geikielite (MgTiO3) (space group R-3) by r²SCAN => density 3.90 g cm⁻³, energy above the convex hull of competing phases -20 meV/atom, atomisation energy per atom 6.22 eV per atom; vs experiment: density 3.85 g/cm³ (hexagonal, 298 K)
Zn2TeI2 (space group I-4m2) by r2SCAN+rVV10 => V/N 33 Å³ per atom
hexagonal KBH4 (potassium tetrahydroborate) (space group P63mc, No. 186) by r²SCAN => V/N 14 Å³ per atom; vs experiment: KBH4 (P42/nmc): volume 12.01 Å³/atom (diffraction)
orthorhombic Ti2TcB2 (space group Immm, No. 71) by r²SCAN => V/N 11 Å³ per atom
monoclinic HfSSe (space group C2/m, No. 12), ultrathin sheet, 1-layer by r2SCAN+D3(BJ) => cleavage energy E_cl 0.3 J/m2
As2Se3 (arsenic selenide), ultrathin sheet by PBEsol => theoretical smallest direct gap 1.156 eV
cubic K2CuCrF6 (space group Fm-3m, No. 225) by r2SCAN+U => site magnetic moment (max.) 2.51 μB, magnetic polarization J 0.00 T, energy by which FM order is favored over the best competing order -1 meV per magnetic atom
tetragonal YThSb2Te2 (space group P4mm, No. 99) by r2SCAN+rVV10 => flat-surface absorptance averaged over the solar spectrum 53 %, −Re(ε)/Im(ε) at a wavelength of 633 nm 0.00, reflectance R at λ = 633 nm 35 %
orthorhombic SrSnS3 (space group Pnma, No. 62) by HSE06@PBE => theoretical E_gap 1.4 eV
tetragonal ordered In0.5Al0.5Sb (space group P-4m2, No. 115), -1.5% equibiaxial strain in (001) by LDA => theoretical smallest direct gap 0.386 eV
monoclinic CsSrBr2Cl (space group Pm, No. 6) by HSE06 (remark: doubtful: it includes the strain energy of another functional's geometry) => enthalpy of mixing ΔH_mix from the Cm end members CsSrCl3 and CsSrBr3 -1.149 meV/atom
rhombohedral GeBi2Te4 (space group R-3m, No. 166), ultrathin sheet, 1-layer by LDA => theoretical E_gap 1.0 eV; vs experiment: bulk GeBi2Te4 (R-3m): band gap 0.18 eV